technetium trioxide [Pm3̄m]
functional: DFT (r2SCAN)
closest Tc–O contact distance: 1.87 Å

OsNiNa₂O₆ [P2₁/c]
functional: r²SCAN+U shifted to the HSE06 gap
calculated blueshift of the absorption onset from the bandgap: 0.15 eV
absorption threshold for vertical transitions at α = 10 μm⁻¹: 2.29 eV
α at 589 nm (direct transitions only): 0.29 per μm
photovoltaic efficiency limit of a 0.5 μm film from direct optical transitions: 18.3 %

Ag(C₄H₄N₂)(NO₂) [C2/c], n-type conduction
functional: r²SCAN+SOC
peak relaxation-time-normalized power factor at 300 K with S at least 100 μV K⁻¹ in absolute value: 4.8 ×10¹⁰ W/(m K² s)

anatase titanium dioxide [I4₁/amd], Mg_Ti–Nb_Ti pair
functional: DFT (r2SCAN)
association energy (Mg_Ti (q = -2) + Nb_Ti (q = +1) → (Mg_Ti-Nb_Ti) (q = -1), positive means attraction): 0.21 eV

Tl2TeS4 [C2/m]
functional: BEEF-vdW
V/N: 30.7 Å^3/atom

La₂SeCl₂ [R3̄m]
functional: r²SCAN+rVV10
imaginary part of the interband dielectric function at 0.5 eV: 5.2
imaginary part of the interband dielectric function at 0.75 eV: 1.8
imaginary part of the interband dielectric function at 1 eV: 1.1
imaginary part of the interband dielectric function at 1.25 eV: 3.0
imaginary part of the interband dielectric function at 1.5 eV: 4.8
imaginary part of the interband dielectric function at 2 eV: 7.3

rubidium chromate [Pnma], positive charge carriers (holes)
functional: HSE06+SOC
remark: The holes are so heavy that they may hop rather than move in bands, which the calculation assumes
(PF/τ)_max (300 K): 7.7 ×10¹⁰ W/(m K² s)

Pt₂Ag₃Ti₃ [R3̄m]
functional: DFT-PBEsol
density of states N(E) averaged over approximately E_F ± 0.2 eV: 1.092 states/eV per atom

amorphous Si14Ga6Te80
functional: a learned potential
volumetric mass density: 5.058 g/cm³
number density: 27.643 atoms/nm³
mean number of nearest neighbours per atom: 2.572

IrCeH₃ [Cmcm]
functional: DFT (r2SCAN)
N_5d(E_F) of Ce in states/(eV·Ce atom): 0.18
N_4f(E_F) of Ce in states/(eV·Ce atom): 0.60
N_5d(E_F) of Ir in states/(eV·Ir atom): 0.19
N_1s(E_F) of H in states/(eV·H atom): 0.016

Sn₂Rh₂Ba [I4/mmm]
functional: PBEsol+SOC
energy of the highest-frequency phonon mode: 28 meV

terbium vanadate [I4₁/amd]
functional: HSEsol
E_form: -3.22 eV/atom

BiSr₄NTe [I4mm]
functional: HSE06+SOC
S_undoped(600 K): -148 μV K⁻¹
S_undoped(900 K): -114 μV K⁻¹

Sc₂Zn₂O₅ [R3m], at 600 K
functional: DFT (r2SCAN)
third-order force as a percentage of the second-order force for classical thermal displacements: 25
100 × τ_4ph⁻¹/τ_total⁻¹ for heat-carrying modes: 15
100 × κ_C/(κ_P + κ_C): 11

InSi₂HS [P3m1]
functional: r²SCAN+rVV10
electron effective mass: 0.28 m₀

Ga₆V₁₀C [P3̄1m]
functional: DFT (r2SCAN)
average atomic basin volume of vanadium from Bader analysis: 11.2 Å³
average atomic basin volume of gallium from Bader analysis: 17.0 Å³
average atomic basin volume of carbon from Bader analysis: 11.5 Å³

V2WRh9 [R-3m]
functional: DFT (r2SCAN)
electric field gradient V_zz at V: -1.23 ×10²¹ V/m²
EFG asymmetry parameter η at the V site: 0.00
modulus of the vanadium nuclear quadrupole coupling e²Qq/h: 1.55 MHz
highest-frequency V NQR line: 0.332 MHz
electric field gradient V_zz at W: -5.10 ×10²¹ V/m²
EFG asymmetry parameter η at the W site: 0.00

Al₂SbP [I4̄2d]
functional: hybrid DFT (HSE06)
calculated direct band gap: 1.80 eV

Sn₂₀Zn₁₉CdN₄₀ [P1]
functional: hybrid DFT (HSE06)
E_form: 0.04 eV/atom

Zr5TiIn3 [P63/mcm]
functional: DFT (r2SCAN)
n(Zr 4d) per atom summed over filled states: 3.1
occupied Zr 4d band center relative to the Fermi level: -1.39 eV
n(Ti 3d) per atom summed over filled states: 2.7
occupied Ti 3d band center relative to the Fermi level: -1.26 eV
n(In 5s) per atom summed over filled states: 1.1
occupied In 5s band center relative to the Fermi level: -6.03 eV

CrB-type yttrium monosilicide
functional: DFT (r2SCAN)
imaginary part of the interband dielectric function at 3 eV: 14
imaginary part of the interband dielectric function at 5 eV: 8.7

Pt₉NiCr₂ [P4/mmm]
functional: DFT (r2SCAN)
Bader partial charge averaged over Cr sites: 1.20 e
Bader partial charge averaged over Ni sites: 0.53 e
Bader partial charge averaged over Pt sites: -0.33 e

Li2HfO3 [C2/c], electrons
functional: r²SCAN+SOC
peak relaxation-time-normalized power factor at 300 K with S at least 100 μV K⁻¹ in absolute value: 5.5 ×10¹⁰ W/(m K² s)

Sn₂Ta [I4/mcm]
functional: DFT (r2SCAN)
reflection dip wavelength λ_dip: 550 nm
R_min at the reflectivity dip: 48 %

Bi2Al4O9 [Pbam]
functional: hybrid DFT (HSE06)
remark: without LO-TO splitting
highest phonon wavenumber at q = 0 (without LO–TO splitting): 934 cm⁻¹
experiment: highest zone-centre phonon 922 cm⁻¹ (powder, FTIR absorption peak)

Ba8AgGe2 [C2/m]
functional: DFT (r2SCAN)
V/N: 44.0 Å^3/atom

In₂Pt₁₂ZrHf [I4/mmm], +3% biaxial strain in the (110) plane
functional: DFT-PBEsol
density of states N(E) averaged over approximately E_F ± 0.4 eV: 0.495 states/eV per atom
strain energy: 22.56 meV atom⁻¹
mean in-plane stress σ_∥ (positive = tensile): 7.114 GPa

PtIrRu₄W₂ [C2], C2 order
functional: PET-MAD-S 1.6 (machine-learned potential)
v_t (polycrystal): 2.995 km/s
Debye temperature from elastic constants: 409.2 K

Be₄Hg₁₄GdLiSe₂₀ [P1], (1̄ 1 1) face
functional: r²SCAN+rVV10
specific surface energy: 0.45 J/m2

ReHg₂O₅ [P1̄]
functional: r²SCAN+rVV10
effective mass of electrons at an angle of 19° to the normal of the ab plane: 0.29 m₀
electron effective mass along an axis tilted 17 degrees from [11̄1]: 0.70 m₀
electron effective mass along an axis tilted 8 degrees from [110]: 1.1 m₀

I4/mmm TiAl3(101) on P42/mnm NiF2(101)
functional: r²SCAN+rVV10
remark: this method failed a lab check: work of separation
work of separation: 1.71 J/m2

WMnCoO₆ [P3̄1c], at 300 K
functional: r²SCAN+U
frequency below which phonons contribute 50% of κ_L in 100 nm grains: 84 cm⁻¹
frequency below which phonons contribute 90% of κ_L in 100 nm grains: 294 cm⁻¹